{"compound": "Pd₅YP", "space_group": "P4/mmm", "method": "DFT (PBEsol)", "volume [Å³ per atom]": 15.8}
{"compound": "cotunnite-type BaF₂", "method": "DFT (PBE)", "volume [Å³ per atom]": 18.6, "lab value": "BaF2 (Fm-3m): volume 19.86 Å³/atom (diffraction)"}
{"compound": "Sn₂NiBa₅", "space_group": "Fmmm", "method": "r2SCAN meta-GGA", "volume [Å³ per atom]": 40.5}
{"compound": "SnPdY", "space_group": "P6̄2m", "method": "DFT (PBE)", "volume [Å³ per atom]": 22.1}
{"compound": "AuBaSb", "space_group": "P6̄m2", "method": "r2SCAN+rVV10", "volume [Å³ per atom]": 30.8, "lab value": "AuBaSb (P63/mmc): volume 30.23 Å³/atom (diffraction)"}
{"compound": "AlSb", "system": "-3% uniaxial deformation along [110]", "method": "SevenNet-0 (machine-learned potential)", "volume [Å³ per atom]": 29.9, "lab value": "unstrained AlSb (F-43m): volume 28.86 Å³/atom (diffraction)"}
{"compound": "NbCsB₂O₆", "space_group": "Pmn2₁", "method": "r2SCAN+rVV10", "volume [Å³ per atom]": 14.5, "lab value": "volume 14.58 Å³/atom (diffraction)"}
{"compound": "layered perovskite Sr2MoO4", "space_group": "I4/mmm", "method": "SevenNet-l3i5 (machine-learned potential)", "volume [Å³ per atom]": 15.0}
{"compound": "W2MoCrC4", "space_group": "Pmm2", "system": "Pmm2 order with 44% unlike pairs", "method": "DFT (PBEsol)", "volume [Å³ per atom]": 9.8}
{"compound": "Ti₉N", "space_group": "C2/m", "method": "DFT (PBE)", "volume [Å³ per atom]": 16.1}
{"compound": "Cu₂BiYS₄", "space_group": "P2/m", "method": "r2SCAN meta-GGA", "volume [Å³ per atom]": 21.4}
{"compound": "SnHfLi", "space_group": "P6₃/mmc", "method": "r2SCAN meta-GGA", "volume [Å³ per atom]": 18.9}